DFT results

Crystal  Symmetry  System  Theory  Remark  Result  measured
monoclinic NiGeSe₃  C2/m, monoclinic  T = 300 K  r2SCAN+rVV10  -  lattice thermal conductivity κ_L in the a direction 1.0 W m⁻¹ K⁻¹; lattice thermal conductivity along the b axis 21 W m⁻¹ K⁻¹; lattice thermal conductivity along the c axis 1.0 W m⁻¹ K⁻¹  -
CuFeCr4S8  F-43m  at 300 K  r²SCAN  -  lattice thermal conductivity κ_L 14 W m⁻¹ K⁻¹; phonon thermal conductivity of the isotopically pure crystal 14 W m⁻¹ K⁻¹; κ_ph with boundary scattering for 100 nm grains 6.3 W m⁻¹ K⁻¹; lattice component of thermal diffusivity 6.6 mm²/s; C_V/V 2.11 MJ/(m³ K); mode-heat-capacity-weighted average anharmonic linewidth as a percentage of frequency 0.71  -
monoclinic Ag₃GeP₇  P2₁/m, monoclinic  T = 300 K  r²SCAN  -  lattice thermal conductivity κ_L in the a direction 2.4 W m⁻¹ K⁻¹; lattice thermal conductivity along the b axis 2.3 W m⁻¹ K⁻¹; lattice thermal conductivity along the c axis 2.0 W m⁻¹ K⁻¹  -
Zn3CoAl8O16  P-4m2  at 300 K  r2SCAN+U  -  lattice thermal conductivity κ_L 28 W m⁻¹ K⁻¹; phonon thermal conductivity of the isotopically pure crystal 28 W m⁻¹ K⁻¹; κ_ph with boundary scattering for 100 nm grains 14 W m⁻¹ K⁻¹; lattice component of thermal diffusivity 9.3 mm²/s; C_V/V 2.97 MJ/(m³ K); mode-heat-capacity-weighted average anharmonic linewidth as a percentage of frequency 0.79  -
monoclinic Nd₂O₂(O₂)  C2/m, monoclinic  T = 300 K  r²SCAN  -  lattice thermal conductivity κ_L in the a direction 12 W m⁻¹ K⁻¹; lattice thermal conductivity along the b axis 12 W m⁻¹ K⁻¹; lattice thermal conductivity along the c axis 8.9 W m⁻¹ K⁻¹  -
cubic Ru₂ZrSn  Fm-3m, cubic  T = 300 K  r²SCAN  -  lattice thermal conductivity κ_L 27 W m⁻¹ K⁻¹; phonon thermal conductivity of the isotopically pure crystal 37 W m⁻¹ K⁻¹; κ_ph with boundary scattering for 100 nm grains 18 W m⁻¹ K⁻¹; lattice component of thermal diffusivity 12 mm²/s; C_V/V 2.34 MJ/(m³ K); mode-heat-capacity-weighted average anharmonic linewidth as a percentage of frequency 0.22  -
Sc2InIrO8  Cmmm  at 600 K  r²SCAN  -  lattice thermal conductivity κ_L in the a direction 5.2 W m⁻¹ K⁻¹; lattice thermal conductivity along the b axis 3.8 W m⁻¹ K⁻¹; lattice thermal conductivity along the c axis 5.2 W m⁻¹ K⁻¹  -
LiBeP  P4/nmm  at 300 K  r²SCAN  -  lattice thermal conductivity κ_L 8.9 W m⁻¹ K⁻¹; phonon thermal conductivity of the isotopically pure crystal 9.1 W m⁻¹ K⁻¹; κ_ph with boundary scattering for 100 nm grains 7.1 W m⁻¹ K⁻¹; lattice component of thermal diffusivity 3.5 mm²/s; C_V/V 2.55 MJ/(m³ K); mode-heat-capacity-weighted average anharmonic linewidth as a percentage of frequency 2.0  -
tetragonal AgGa₅S₈  P-42m, tetragonal  T = 300 K  r²SCAN  -  lattice thermal conductivity κ_L 4.0 W m⁻¹ K⁻¹; phonon thermal conductivity of the isotopically pure crystal 4.0 W m⁻¹ K⁻¹; κ_ph with boundary scattering for 100 nm grains 2.6 W m⁻¹ K⁻¹; lattice component of thermal diffusivity 2.3 mm²/s; C_V/V 1.70 MJ/(m³ K); mode-heat-capacity-weighted average anharmonic linewidth as a percentage of frequency 1.7  -
triclinic YbMoO₄Cl  P-1, triclinic  T = 600 K  r²SCAN  -  lattice thermal conductivity κ_L 1.4 W m⁻¹ K⁻¹; phonon thermal conductivity of the isotopically pure crystal 1.4 W m⁻¹ K⁻¹; κ_ph with boundary scattering for 100 nm grains 1.2 W m⁻¹ K⁻¹; lattice component of thermal diffusivity 0.62 mm²/s; C_V/V 2.26 MJ/(m³ K); mode-heat-capacity-weighted average anharmonic linewidth as a percentage of frequency 6.6  -
monoclinic Cs₆AlSb₃  P2₁/m, monoclinic  T = 300 K  r2SCAN+rVV10  -  lattice thermal conductivity κ_L in the a direction 0.36 W m⁻¹ K⁻¹; lattice thermal conductivity along the b axis 0.44 W m⁻¹ K⁻¹; lattice thermal conductivity along the c axis 0.35 W m⁻¹ K⁻¹  -
CuCoAlSe4  P4122  at 300 K  r²SCAN  metallic, and in good metals electrons carry most of the heat; the lattice part leaves out scattering by electrons, so may be too high  lattice thermal conductivity κ_L 7.7 W m⁻¹ K⁻¹; phonon thermal conductivity of the isotopically pure crystal 7.8 W m⁻¹ K⁻¹; κ_ph with boundary scattering for 100 nm grains 3.8 W m⁻¹ K⁻¹; lattice component of thermal diffusivity 3.8 mm²/s; C_V/V 2.03 MJ/(m³ K); mode-heat-capacity-weighted average anharmonic linewidth as a percentage of frequency 1.0  -
rhombohedral Ni₂CrTi₃(PO₄)₆  R3, rhombohedral  T = 300 K  r2SCAN+U  -  lattice thermal conductivity κ_L in the a direction 3.4 W m⁻¹ K⁻¹; lattice thermal conductivity along the b axis 3.4 W m⁻¹ K⁻¹; lattice thermal conductivity along the c axis 3.1 W m⁻¹ K⁻¹  -
tetragonal BiGaCrO₆  P4₂nm, tetragonal  T = 300 K  r²SCAN  -  lattice thermal conductivity κ_L 7.7 W m⁻¹ K⁻¹; phonon thermal conductivity of the isotopically pure crystal 7.8 W m⁻¹ K⁻¹; κ_ph with boundary scattering for 100 nm grains 5.1 W m⁻¹ K⁻¹; lattice component of thermal diffusivity 2.7 mm²/s; C_V/V 2.88 MJ/(m³ K); mode-heat-capacity-weighted average anharmonic linewidth as a percentage of frequency 2.0  -
rhombohedral PaOI₂  R3m, rhombohedral  T = 600 K  r2SCAN+rVV10  -  lattice thermal conductivity κ_L in the a direction 4.2 W m⁻¹ K⁻¹; lattice thermal conductivity along the b axis 4.2 W m⁻¹ K⁻¹; lattice thermal conductivity along the c axis 0.52 W m⁻¹ K⁻¹  -
chalcopyrite copper gallium ditelluride  -  T = 300 K  r2SCAN+rVV10  -  lattice thermal conductivity κ_L 13 W m⁻¹ K⁻¹; phonon thermal conductivity of the isotopically pure crystal 13 W m⁻¹ K⁻¹; κ_ph with boundary scattering for 100 nm grains 5.4 W m⁻¹ K⁻¹; lattice component of thermal diffusivity 8.8 mm²/s; C_V/V 1.48 MJ/(m³ K); mode-heat-capacity-weighted average anharmonic linewidth as a percentage of frequency 0.99  thermal conductivity 6.7 W/(m K) (300 K, less the electrons' part, lattice part)
rhombohedral Cu₃MgFe₂O₈  R-3m, rhombohedral  T = 300 K  r2SCAN+U  metallic, and in good metals electrons carry most of the heat; the lattice part leaves out scattering by electrons, so may be too high  lattice thermal conductivity κ_L in the a direction 9.6 W m⁻¹ K⁻¹; lattice thermal conductivity along the b axis 9.6 W m⁻¹ K⁻¹; lattice thermal conductivity along the c axis 11 W m⁻¹ K⁻¹  -
brown phase BaNd₂CuO₅  -  T = 300 K  r²SCAN  -  lattice thermal conductivity κ_L in the a direction 3.7 W m⁻¹ K⁻¹; lattice thermal conductivity along the b axis 3.7 W m⁻¹ K⁻¹; lattice thermal conductivity along the c axis 3.9 W m⁻¹ K⁻¹  -
Sr2CuO3  Immm  at 600 K  r²SCAN  -  lattice thermal conductivity κ_L in the a direction 3.6 W m⁻¹ K⁻¹; lattice thermal conductivity along the b axis 4.9 W m⁻¹ K⁻¹; lattice thermal conductivity along the c axis 4.3 W m⁻¹ K⁻¹  -
orthorhombic Na₃BeAlSi₂O₈  P2₁2₁2, orthorhombic  T = 600 K  r²SCAN  -  lattice thermal conductivity κ_L 2.5 W m⁻¹ K⁻¹; phonon thermal conductivity of the isotopically pure crystal 2.5 W m⁻¹ K⁻¹; κ_ph with boundary scattering for 100 nm grains 2.2 W m⁻¹ K⁻¹; lattice component of thermal diffusivity 0.83 mm²/s; C_V/V 3.05 MJ/(m³ K); mode-heat-capacity-weighted average anharmonic linewidth as a percentage of frequency 5.5  -
monoclinic iridium tribromide  C2/m, monoclinic  T = 600 K  r2SCAN+rVV10  -  lattice thermal conductivity κ_L 3.0 W m⁻¹ K⁻¹; phonon thermal conductivity of the isotopically pure crystal 3.1 W m⁻¹ K⁻¹; κ_ph with boundary scattering for 100 nm grains 2.2 W m⁻¹ K⁻¹; lattice component of thermal diffusivity 2.0 mm²/s; C_V/V 1.56 MJ/(m³ K); mode-heat-capacity-weighted average anharmonic linewidth as a percentage of frequency 1.8  -
Y5ScN6  C2/m  at 600 K  r²SCAN  -  lattice thermal conductivity κ_L in the a direction 3.8 W m⁻¹ K⁻¹; lattice thermal conductivity along the b axis 3.8 W m⁻¹ K⁻¹; lattice thermal conductivity along the c axis 3.7 W m⁻¹ K⁻¹  -
orthorhombic PdCrO₄  Cmmm, orthorhombic  T = 300 K  r²SCAN  -  lattice thermal conductivity κ_L in the a direction 27 W m⁻¹ K⁻¹; lattice thermal conductivity along the b axis 32 W m⁻¹ K⁻¹; lattice thermal conductivity along the c axis 58 W m⁻¹ K⁻¹  -
T′-neodymium copper oxide  I4/mmm, tetragonal  T = 600 K  r²SCAN  -  lattice thermal conductivity κ_L in the a direction 4.4 W m⁻¹ K⁻¹; lattice thermal conductivity along the b axis 4.4 W m⁻¹ K⁻¹; lattice thermal conductivity along the c axis 2.2 W m⁻¹ K⁻¹  -
orthorhombic gadolinium ferrite  Pnma, orthorhombic  T = 600 K  r2SCAN+U  -  lattice thermal conductivity κ_L 2.9 W m⁻¹ K⁻¹; phonon thermal conductivity of the isotopically pure crystal 3.0 W m⁻¹ K⁻¹; κ_ph with boundary scattering for 100 nm grains 2.4 W m⁻¹ K⁻¹; lattice component of thermal diffusivity 0.87 mm²/s; C_V/V 3.38 MJ/(m³ K); mode-heat-capacity-weighted average anharmonic linewidth as a percentage of frequency 5.5  -
Zr2Ni2GaBi  I-42d  at 600 K  r²SCAN  -  lattice thermal conductivity κ_L 4.1 W m⁻¹ K⁻¹; phonon thermal conductivity of the isotopically pure crystal 4.1 W m⁻¹ K⁻¹; κ_ph with boundary scattering for 100 nm grains 3.0 W m⁻¹ K⁻¹; lattice component of thermal diffusivity 1.9 mm²/s; C_V/V 2.19 MJ/(m³ K); mode-heat-capacity-weighted average anharmonic linewidth as a percentage of frequency 1.3  -
cubic double perovskite Ba₂ScTaO₆  -  T = 300 K  r²SCAN  -  lattice thermal conductivity κ_L 7.5 W m⁻¹ K⁻¹; phonon thermal conductivity of the isotopically pure crystal 7.6 W m⁻¹ K⁻¹; κ_ph with boundary scattering for 100 nm grains 5.3 W m⁻¹ K⁻¹; lattice component of thermal diffusivity 3.1 mm²/s; C_V/V 2.43 MJ/(m³ K); mode-heat-capacity-weighted average anharmonic linewidth as a percentage of frequency 1.8  -
triclinic Gd₂MoO₃(SeO₃)₃  P-1, triclinic  T = 600 K  r²SCAN  -  lattice thermal conductivity κ_L 1.9 W m⁻¹ K⁻¹; phonon thermal conductivity of the isotopically pure crystal 1.9 W m⁻¹ K⁻¹; κ_ph with boundary scattering for 100 nm grains 1.6 W m⁻¹ K⁻¹; lattice component of thermal diffusivity 0.67 mm²/s; C_V/V 2.82 MJ/(m³ K); mode-heat-capacity-weighted average anharmonic linewidth as a percentage of frequency 3.6  -
cubic Ru₂ZrSi  Fm-3m, cubic  T = 300 K  r²SCAN  -  lattice thermal conductivity κ_L 16 W m⁻¹ K⁻¹; phonon thermal conductivity of the isotopically pure crystal 19 W m⁻¹ K⁻¹; κ_ph with boundary scattering for 100 nm grains 12 W m⁻¹ K⁻¹; lattice component of thermal diffusivity 6.3 mm²/s; C_V/V 2.57 MJ/(m³ K); mode-heat-capacity-weighted average anharmonic linewidth as a percentage of frequency 0.58  -
tetragonal MgGa₂GeN₄  I-42m, tetragonal  T = 600 K  r²SCAN  -  lattice thermal conductivity κ_L in the a direction 38 W m⁻¹ K⁻¹; lattice thermal conductivity along the b axis 38 W m⁻¹ K⁻¹; lattice thermal conductivity along the c axis 38 W m⁻¹ K⁻¹  -
triclinic FeGeF₆  P-1, triclinic  T = 600 K  r2SCAN+U  -  lattice thermal conductivity κ_L 2.3 W m⁻¹ K⁻¹; phonon thermal conductivity of the isotopically pure crystal 2.3 W m⁻¹ K⁻¹; κ_ph with boundary scattering for 100 nm grains 2.1 W m⁻¹ K⁻¹; lattice component of thermal diffusivity 0.73 mm²/s; C_V/V 3.20 MJ/(m³ K); mode-heat-capacity-weighted average anharmonic linewidth as a percentage of frequency 7.6  -
tetragonal Sr₅Sb₃F  I4/mcm, tetragonal  T = 600 K  r2SCAN+rVV10  -  lattice thermal conductivity κ_L 0.54 W m⁻¹ K⁻¹; phonon thermal conductivity of the isotopically pure crystal 0.54 W m⁻¹ K⁻¹; κ_ph with boundary scattering for 100 nm grains 0.50 W m⁻¹ K⁻¹; lattice component of thermal diffusivity 0.42 mm²/s; C_V/V 1.27 MJ/(m³ K); mode-heat-capacity-weighted average anharmonic linewidth as a percentage of frequency 6.9  -